r2SCAN+rVV10 run on SnPaRbS4 (Imma) finished: electron density-of-states effective mass = 5.4 m0, effective DOS Nc (T = 300 K) = 3.2e+20 per cm³, CB1–CB2 separation = 0.00 eV, hole effective mass mp* = 0.71 m0, hole density-of-states effective mass = 0.72 m0, effective density of states at the valence band edge at 300 K = 1.5e+19 per cm³
PBEsol run on Sc4C2SbAs (Amm2) finished: unit-cell edge length a = 13.64 Å, unit-cell parameter b = 3.368 Å, unit cell dimension c = 5.817 Å, volumetric mass density = 4.977 g/cc, ⟨dNN⟩ = 2.442 Å, mean bond length at the As site for 6-fold coordination = 2.801 Å
r2SCAN+rVV10 run on SnZnTl2S4 (I-42m) finished: Vzz at the Tl nucleus = 1.22 ×10²¹ V/m², (Vxx − Vyy)/Vzz at the Tl site = 0.92, Vzz at the Zn nucleus = -2.05 ×10²¹ V/m², (Vxx − Vyy)/Vzz at the Zn site = 0.00, magnitude of the Zn quadrupole coupling constant = 6.04 MHz, Zn NQR frequency ν_NQR (highest line) = 1.81 MHz
r2SCAN run on CsLi2O3H3 (P21/m) finished: G = 15.6 GPa, Young's modulus E = 39.3 GPa, Poisson coefficient = 0.26, volumetric mass density = 3.22 g/cc, K = 25.5 GPa, elastic anisotropy (universal index) = 1.3
r2SCAN run on RaMoO4 (I41/a) finished: distance between the nearest molybdenum and oxygen atoms = 1.77 Å, distance between the nearest radium and oxygen atoms = 2.84 Å
r2SCAN run on GaIrCoHf (F-43m) finished: ε′(633 nm) = 11, imaginary part of the dielectric constant at a wavelength of 633 nm = 12
HSE06 run on L12 Rh3Sc finished: formation energy per atom = -0.76 eV atom⁻¹; vs lab value: formation enthalpy -0.5358 eV/atom (powder, direct synthesis calorimetry)
MACE-MPA-0+D3(BJ) (machine-learned potential) run on In4Se3S (R3m), uniaxial [11-20] strain of +1%, laterally clamped finished: strain energy = 0.615 meV/atom, longitudinal stress in uniaxial tension (+) or compression (−) = 0.667 GPa
r2SCAN+U run on CuPd3O4 (Pmna) finished: bulk elastic modulus = 177 GPa
r2SCAN run on Mg2CuGa8 (P4/mmm) finished: Vzz at the Mg nucleus = 0.27 ×10²¹ V/m², (Vxx − Vyy)/Vzz at the Mg site = 0.00, magnitude of the Mg quadrupole coupling constant = 1.30 MHz, Mg NQR frequency ν_NQR (highest line) = 0.390 MHz, Vzz at the Cu nucleus = 0.55 ×10²¹ V/m², (Vxx − Vyy)/Vzz at the Cu site = 0.00
r2SCAN run on RhSbS3 (Pnma), at T = 600 K finished: cubic anharmonicity of the forces at classical thermal amplitudes as a percentage of the harmonic term = 22, percentage share of four-phonon interactions in the scattering of heat-conducting phonons = 14, tunnelling contribution as a percentage of thermal conductivity = 8
r2SCAN run on RuAgO3 (Pmmm) finished: spectral extent of optical hyperbolicity = 0.66 eV, average imaginary part of the interband relative permittivity (800–2500 nm) = 16
HSE06 run on InAgTeSe (Cc), (11-1) facet, top layer Ag, then Se and Ag, from the bulk band edges finished: conduction band minimum below the vacuum level = 4.64 eV
r2SCAN run on Ti5ZrS8 (Cmmm) finished: longest Ti bond length in the first coordination shell = 2.505 Å
vdW-DF-C09 run on murdochite-type MnMg6O8, +1% axial strain in the [001] direction finished: calculated VBM–CBM gap = 2.13 eV
MACE-MPA-0+D3(BJ) (machine-learned potential) run on ThLi2Br6 (P-31m), freestanding sheet, 2 layers thick finished: cleavage energy Ecl = 0.20 J m⁻²